Laboratory data

composition, source, cell volume V
"DyFe4P12 (Im-3, Z = 2, powder XRD)", lab-measured, "472.6 Å³, or 13.90 Å³ per atom"
"SrErCuS3 (Cmcm, 24 atoms per cell, polycrystal, powder X-ray diffraction)", lab-measured, "516.5 Å³, or 21.52 Å³ per atom"
"HgTl2GeTe4 (tetragonal, I-42m, 16 atoms per cell)", lab-measured, "493.7 Å³, or 30.85 Å³ per atom"
"ZrC (fcc, Fm-3m, 8 atoms per cell)", lab-measured, "103.4 Å³, or 12.92 Å³ per atom"
"Cr2O3 (R-3c, hexagonal axes, Z = 6, diffraction)", lab-measured, "289.2 Å³, or 9.64 Å³ per atom"
"CaMg2 (MgZn2 type (C14), P63/mmc, 12 atoms per cell)", lab-measured, "340.4 Å³, or 28.37 Å³ per atom"
"Nb2CuO6 (Pbcn, 36 atoms per cell, diffraction)", lab-measured, "405.4 Å³, or 11.26 Å³ per atom"
"SrAgF4 (KBrF4 type, I4/mcm, Z = 4)", lab-measured, "366.4 Å³, or 15.27 Å³ per atom"
"Na2ZnH8S2O12 (P21/c, 50 atoms per cell, 170 K, diffraction)", lab-measured, "492.5 Å³, or 9.85 Å³ per atom"
"PrGaCo (Pnma, Z = 4, diffraction)", lab-measured, "230.1 Å³, or 19.17 Å³ per atom"
"Ho3AlN (Pm-3m, Z = 1, X-ray powder diffraction)", lab-measured, "105.5 Å³, or 21.09 Å³ per atom"
"ThGe2 (α, Cc (ThSi2 type), I41/amd, Z = 4)", lab-measured, "242.6 Å³, or 20.22 Å³ per atom"